Values from experiment

| formula | volume of the unit cell [Å³], experimental |
|---|---|
| TlMo6O17 (P-3m1, 24 atoms per cell, single crystal) | 372.5 |
| K2PAu (Cmcm, Z = 4, diffraction) | 446.4 |
| Pb3Au (I-42m, 32 atoms per cell, diffraction) | 840.5 |
| Na2RuO4 (P21/c, 56 atoms per cell, 293 K, diffraction) | 715.3 |
| V3Pt (Pm-3n, Z = 2, diffraction) | 111.1 |
| BaPdSm2O5 (P4/mbm, 18 atoms per cell) | 261.3 |
| CdIn2S4 (Fd-3m, Z = 8, diffraction) | 1259 |
| MnFe2O4 (Fd-3m, 56 atoms per cell, powder XRD) | 609.4 |
| C3H4O2 (P212121, Z = 8, 150 K, diffraction) | 601.9 |
| Al4SiC4 (hexagonal wurtzite-type Al4SiC4, P63mc, Z = 2, single crystal, XRD and TEM) | 202.4 |
| CdI2 (Cd(OH)Cl type (C27), P63mc, Z = 2) | 212.8 |
| C9H10 (P21/c, Z = 4, 180 K, diffraction) | 716.6 |
| Rb6Si2O7 (P21/c, 30 atoms per cell, diffraction) | 556 |
| K3Na(SO4)2 (P-3m1, 14 atoms per cell, single crystal, 90 K, single-crystal X-ray diffraction) | 199.5 |
| PbSO3 (P21/m, 10 atoms per cell, diffraction) | 147.7 |
| Sr2PbO4 (Pbam, Z = 2, diffraction) | 216.6 |
| CePtSi (LaPtSi type, I41md, 12 atoms per cell) | 255.7 |
| MgHOF (Pnma, 16 atoms per cell, diffraction) | 145.5 |
| BN (hexagonal (h-BN), P63/mmc, Z = 2) | 36.05 |
| FeNiGe (P63/mmc, 6 atoms per cell, 300 K, powder X-ray diffraction) | 71.34 |
| NdB4 (UB4 type, P4/mbm, 20 atoms per cell) | 214.2 |
| C6H8O4S (P41, Z = 4, 293 K, diffraction) | 735.3 |
| YFe6Sn6 (Cmcm, 208 atoms per cell, diffraction) | 3567 |
| Mg(OH)2 (brucite, P-3m1, 5 atoms per cell) | 40.9 |